formula, space group, system, observed, theory, remark, result
Rb2Sc2NpTe6, C2/m, -, -, r2SCAN+rVV10, -, nearest-neighbour bond length d(Sc–Te) 2.94 Å; nearest-neighbour bond length d(Np–Te) 3.04 Å; nearest-neighbour bond length d(Rb–Te) 3.60 Å
In4NP2As, P-4m2, -, -, LAK, -, average volume per atom 24.4 Å³ per atom
Li3Sc3GeSe8, R-3m, -, -, r²SCAN, -, nearest-neighbour bond length d(Ge–Se) 2.60 Å; nearest-neighbour bond length d(Sc–Se) 2.69 Å; nearest-neighbour bond length d(Li–Se) 2.76 Å
MgBiO3, R-3, "Li_{i}^×, 70-atom supercell, elemental reference states", -, HSE06, doubtful: it includes the strain energy of another functional's geometry, formation enthalpy -1.45 eV
potassium chromium disulfide, R-3m, -, -, r²SCAN, -, formation enthalpy -1.26 eV per atom
VO, Pmmn, -, -, r²SCAN, -, B0 187 GPa
dinickel silicide, Pmmn, -, -, r²SCAN, -, interband part of Im ε(ω) at a photon energy of 3 eV 9.4; interband part of Im ε(ω) at a photon energy of 5 eV 11
CuRh2Zn, I-4m2, -, -, PBEsol, without LO-TO splitting, maximum zone-center phonon frequency (no LO-TO splitting) 238 cm-1
CH3N3O2Se, P-1, P = 8 GPa, -, HSE06+BSE, -, EB of the lowest-lying direct exciton 2.429 eV; excitation energy of the lowest-lying bright excitonic state 3.687 eV
AgHgPO4, Pc, -, -, r²SCAN, -, lowest Γ-point phonon frequency excluding acoustic modes (imaginary reported as negative) 27.64 cm-1; mean high-frequency relative permittivity 3.567; isotropically averaged refractive index n(λ → ∞) 1.889
AgInP2Se6, P-31c, -, -, r²SCAN, -, square root of the 1D mean-square displacement of P at 0 K 4.7 pm; square root of the 1D mean-square displacement of P at 300 K 10.6 pm; square root of the 1D mean-square displacement of Se at 0 K 4.7 pm; square root of the 1D mean-square displacement of Se at 300 K 12.6 pm; square root of the 1D mean-square displacement of Ag at 0 K 6.0 pm; square root of the 1D mean-square displacement of Ag at 300 K 20.6 pm
LiGaUCl6, P-31c, -, -, HSE06, -, calculated band gap 2.85 eV
SrPdAl5, P4/mmm, -, -, r²SCAN, "metallic, and in good metals electrons carry most of the heat", Pugh ratio (K/G) 1.30; longitudinal sound velocity 6.11 km s⁻¹; transverse acoustic velocity 3.76 km s⁻¹; mean acoustic wave velocity 4.15 km s⁻¹; Debye temp. 459 K; lower limit of lattice thermal conductivity 1.0 W/(m K)
PtSCl2, P-1, -, -, rev-vdW-DF2, doubtful: two programs disagree under rev-vdW-DF2, average volume per atom 22.5 Å³ per atom
Rb2NaAl2(PO4)3, P2_1/c, -, -, r2SCAN shifted to the HSE06 gap, -, long-wavelength index of refraction 1.54; electronic part of the relative permittivity (εel) 2.37; optical constant n at 589 nm 1.55; Δn(λ → ∞) 0.008; Δn at 589 nm 0.008; Abbe's number 85
Ba4TiSb4, P4_2/nmc, "Cr_{Ti}, defect formation energy minimized over growth conditions", -, r2SCAN+rVV10 with HSE06 band edges, further charges may be stable, defect formation energy E^f for a mid-gap Fermi level 0.96 eV
NaRh2O4, Pmmn, -, NaRh2O4 (Pnma): volume 10.51 Å³/atom (diffraction), r²SCAN, -, average volume per atom 12.7 Å³ per atom
Sr4Nb2O9, P6_3/m, Sr 3d5/2 core-level photoemission, -, HSE06, -, core-level binding energy referenced to the VBM 129.42 eV
BiFeO4, I41md, "temperature: 300, mass of: Bi, mass: 55.8", -, "Boltzmann equation in r2SCAN+U, with Bi's mass set to 55.8", -, "average phonon linewidth-to-frequency ratio at 300 K from the r2SCAN+U Boltzmann transport equation with the mass of one element modified 1.59 %; coherence fraction κC/κL at 300 K (r2SCAN+U, BTE, one element's mass changed) 4.18 %; relative contribution of four-phonon processes to the scattering of heat-carrying modes at 300 K, from the r²SCAN+U Boltzmann transport equation with the atomic mass of one element modified 5.2 %; κ-weighted median phonon MFP at 300 K with mass substitution on one element (Boltzmann transport, r2SCAN with Hubbard U) 35.6 nm"
CsNdCdTe3, Cmcm, -, -, r2SCAN+rVV10, -, B0 21 GPa
Ge3SiS8, P-42m, -, -, r2SCAN+rVV10, -, crystal density 3.18 g/cm3; energy relative to the most stable decomposition products 33 meV/atom; E_coh 3.92 eV per atom
Mo2Ga2C, P6_3/mmc, "Ga 2p core-level photoemission, reference: gallium, in space group 64", -, r²SCAN, -, binding energy below the Fermi energy 1116.15 eV; XPS binding energy shift -0.25 eV; initial-state contribution to the core-level shift -0.38 eV; screening correction to the initial-state core-level shift 0.13 eV
C13H12ClNO2, P-1, -, -, r2SCAN+rVV10, -, elastic constant C11 20.1 GPa; elastic constant C12 9.0 GPa; elastic constant C13 7.1 GPa; elastic constant C22 17.1 GPa; elastic constant C23 5.0 GPa; elastic constant C33 27.3 GPa
Sb4(P2Se6)3, P2_1/c, -, -, r2SCAN+rVV10, -, B0 22 GPa